According to r2SCAN+rVV10, UPrRb₂S₄ (space group P2/m) (remark: 4f levels left out) has a theoretical band-gap energy of 0.0 eV.
At the HISS level, Ga₂ZnSiAs₄ (space group I4̄2m) (-2% biaxial strain in the (100) plane) shows a theoretical band-gap energy of 2.0 eV.
According to evGW0, CdP4 (space group P21/c) has a theoretical band-gap energy of 1.1 eV. In the lab, it shows a band gap of 0.91 eV.
According to PBEsol+DMFT, SnGaFe₆ (space group P6̄m2) has a theoretical band-gap energy of 0.0 eV.
At the r2SCAN meta-GGA level, NiBa₃O₄ (space group R3̄c) (-0.5% biaxial strain in the (0001) plane) shows a theoretical band-gap energy of 1.0 eV.
According to DD-r2SCANH with spin-orbit coupling, K2NiF4-type SnBa₂O₄ has a theoretical band-gap energy of 5.6 eV.
At the r2SCAN meta-GGA level, NpTh₂Sr₃N₆ (space group C2/m) shows a theoretical band-gap energy of 0.4 eV.
According to GW (G0W0 from r2SCAN), Ga2TiO5 (space group Cmcm) has a theoretical band-gap energy of 5.2 eV.
At the HSE06 hybrid DFT level, Fe₃Cr (space group Immm) shows a theoretical band-gap energy of 0.0 eV.
At the HSE06 hybrid DFT level, CoCaC (space group P1̄) shows a theoretical band-gap energy of 0.0 eV.
At the HSE06 hybrid DFT level, WZrO₄ (space group P1̄) shows a theoretical band-gap energy of 1.5 eV.
At the r2SCAN+rVV10 level, C₂₂H₃₈Cl₂O₈P₂Pt (space group P1̄) shows a theoretical band-gap energy of 3.3 eV.
According to HSE06 hybrid DFT, Ru₈Te₁₃S₃ (space group R3) has a theoretical band-gap energy of 0.8 eV.
At the r2SCAN meta-GGA level, Ru₄HfY₃ (space group R3̄m) shows a theoretical band-gap energy of 0.0 eV.
According to r2SCANh, GaAlCu₂S₄ (space group I4̄) (1 + 1 superlattice) has a theoretical band-gap energy of 2.4 eV.
According to r2SCAN+U, CaMo2O4 (space group Cmcm) has a theoretical band-gap energy of 3.2 eV.
According to r2SCAN meta-GGA, GaCuV₄C₂ (space group P6̄m2) has a theoretical band-gap energy of 0.0 eV.
At the HSE06 hybrid DFT level, cubic ZrOS shows a theoretical band-gap energy of 3.5 eV.
According to HSE06 hybrid DFT, Au₅Pd₆As (space group Immm) has a theoretical band-gap energy of 0.0 eV.
According to r2SCAN meta-GGA, Ir₆NiCo₅ (space group Immm) has a theoretical band-gap energy of 0.0 eV.
According to HSE06 hybrid DFT, ReTlNa₂Cl₈ (space group P2/m) has a theoretical band-gap energy of 0.8 eV.
According to HSE06+D3(BJ), HgNbI₄ (space group C2/m) has a theoretical band-gap energy of 0.0 eV.
At the DSH level, GaS (space group Cmcm) shows a theoretical band-gap energy of 2.6 eV. In experiments on GaS (phase not stated), the band gap is 2.5 eV (indirect, bulk).
At the HSE06 hybrid DFT level, FePbTlF₆ (space group P3) shows a theoretical band-gap energy of 3.8 eV.